Formula  Space group  Case  Method  Remark  Result  experiment
wurtzite GaN  P63mc  Li on Ga's site next to Sc on Ga's site  HSE06  -  E(0/+) - E_VBM 0.04 eV; E_CBM - E(0/+) 3.15 eV; E(-/0) - E_VBM 0.61 eV; E_CBM - E(-/0) 2.59 eV; E(2-/-) - E_VBM 1.13 eV; E_CBM - E(2-/-) 2.07 eV  -
defect chalcopyrite HgGa2S4  I-4  -  r²SCAN  -  highest polar longitudinal optical phonon frequency 387 cm⁻¹  -
4H-ZnSe  -  -  r²SCAN + spin-orbit coupling  -  undoped thermopower at 900 K with ∇T along a -733 μV K⁻¹; Seebeck tensor component S_cc at 900 K without doping -778 μV K⁻¹  -
Pt3Rh4Ni  I4/mmm  -  r²SCAN  -  ε_1 at 633 nm -27; imaginary permittivity ε″ at 633 nm 29  -
Cd4P7Te  P1  close pair  r²SCAN+rVV10  -  pair interaction energy E_int (negative values indicate attraction) -1.593 eV  -
CSe2  Pbcn  -  HSE06+D3  -  calculated band gap 3.11 eV  -
SrCaSiO4  P21/m  -  r²SCAN  -  shear modulus of elasticity 32.9 GPa; Young's modulus E 86.2 GPa; Poisson's ratio ν 0.31; density 3.74 g/cm³; bulk modulus B 70.6 GPa; universal anisotropy 2.4  SrCaSiO4 (α'L, Pna21): density 3.946 g/cm³ (X-ray density)
AlMn8Ta3  P3m1  -  r²SCAN  -  density of states at the Fermi energy 0.57 per eV per atom  -
PdFeMn  I4mm  -  EV93  not the ground state  magnetization M 2.28 Bohr magnetons per atom  -
GaSc2Sb  Cmcm  -  r²SCAN  -  abs(C_Q) for Sb 27.6 MHz; highest zero-field quadrupole resonance frequency of the Sb nuclei 7.93 MHz  -
AlBe2AgO4  R-3m  temperature: 300  r²SCAN  -  r2SCAN BTE lattice thermal conductivity along c at 300 K 27.49 W/mK  -
CoNiPd14  Amm2  -  r²SCAN  -  bulk resistivity times mean free path along the axis where the product is largest 13.7 ×10⁻¹⁶ Ω m²; spin polarization of the current 31 %  -
PtZnLa2O6  C2/m  -  r²SCAN  -  VB1–VB2 splitting 0.48 eV  -
Sc3PS2  Immm  -  r²SCAN  -  shear modulus of elasticity 67 GPa; Young's modulus E 164 GPa  -
MnPd2Au2  C2/m  -  r²SCAN  -  average net Bader charge per Mn atom 1.04 e; average net Bader charge per Pd atom -0.18 e; average net Bader charge per Au atom -0.34 e  -
Be2BaAs2  I4/mmm  -  r²SCAN  -  lowest Γ-point phonon frequency excluding acoustic modes (imaginary reported as negative) 82.25 cm⁻¹  -
Pd3CoGe2  P3m1  on the lattice of CoNi3Ge2  OFR2  -  density of states N(E) averaged over approximately E_F ± 0.4 eV 0.462 states/eV per atom  -
NiFeCaP2  I-4m2  -  r²SCAN  -  bulk resistivity times mean free path along the axis where the product is largest 36.1 ×10⁻¹⁶ Ω m²  -
MgRuAl4  Pmma  -  r²SCAN  -  V_zz(Mg) -1.59 ×10²¹ V/m²; electric field gradient asymmetry η at the magnesium nucleus 0.10; abs(C_Q) for Mg 7.66 MHz; highest zero-field quadrupole resonance frequency of the Mg nuclei 2.29 MHz; V_zz(Ru) 4.23 ×10²¹ V/m²; electric field gradient asymmetry η at the ruthenium nucleus 0.13  -
AlWGe  P3212  -  r²SCAN  -  bulk resistivity times mean free path along the axis where the product is largest 23.9 ×10⁻¹⁶ Ω m²  -
Ag4Mg8Ba  I4/mmm  -  r²SCAN  -  5d-projected local density of states at the Fermi level per eV per barium atom 1.76; 4d-projected local density of states at the Fermi level per eV per silver atom 0.044  -
RbK2PuI8  P-1  -  r²SCAN+U  -  average Bader volume of Rb 34.2 Å^3; average Bader volume of K 23.3 Å^3; average Bader volume of Pu 21.5 Å^3; average Bader volume of I 52.9 Å^3  -
Ti3Ge  I-4  Sb at infinite dilution  r²SCAN  it replaces Ge; with a chemical potential of -2.01 eV for the replaced atom  E_sol relative to the pure solute element -1.60 eV  -
Na2CaC2O6  R-3  -  r²SCAN shifted to the HSE06 gap  -  direct absorption edge (α = 1 μm⁻¹) 7.19 eV; calculated optical absorption onset relative to E_g 0.56 eV; direct absorption edge (α = 10 μm⁻¹) 8.36 eV; direct absorption coefficient at 589 nm 0.00 per μm; ideal PCE at 0.5 μm absorber thickness (direct transitions only) 0.0 %  -
Zn2AgBa  Pmmn  -  r²SCAN  -  V_zz(Ba) 5.42 ×10²¹ V/m²; electric field gradient asymmetry η at the barium nucleus 0.98; abs(C_Q) for Ba 31.0 MHz; highest zero-field quadrupole resonance frequency of the Ba nuclei 17.8 MHz; V_zz(Ag) 7.54 ×10²¹ V/m²; electric field gradient asymmetry η at the silver nucleus 0.12  -
NiFe4  Fmmm  -  r²SCAN  -  density 8.15 g/cm³; E_hull (compound itself excluded from the hull) 37 meV atom⁻¹; cohesive energy per atom 4.68 eV atom⁻¹; DOS at E_F 0.78 per eV per atom  -
Al5Ag2Ta  I4/mmm  -  HSE06  -  volume per atom 16.5 Å^3/atom  -
Cu9Mn3Gd2P7  P-6  -  r²SCAN  -  volume per atom 14.2 Å^3/atom  volume 14.43 Å³/atom (173 K, diffraction)
BaTeCl6  C2  -  PBEsol  -  density 3.283 g/cm³; mean NN distance 2.617 Å; a-axis lattice constant 8.178 Å; b 8.765 Å; unit cell dimension c 7.547 Å; conventional unit-cell parameter β 116.7 deg  -
Sb4Se3  Pnma  at 1.5 GPa  rVV10  -  lowest Γ-point phonon frequency excluding acoustic modes (imaginary reported as negative) 20.64 cm⁻¹  -
ordered Al0.25In0.75P0.25As0.25Sb0.5  Amm2  -  PET-OMat-S (machine-learned potential)  -  formation enthalpy -0.16 eV atom⁻¹  -
Nb2BN  Cmcm  -  r²SCAN  -  formation enthalpy -1.06 eV atom⁻¹  -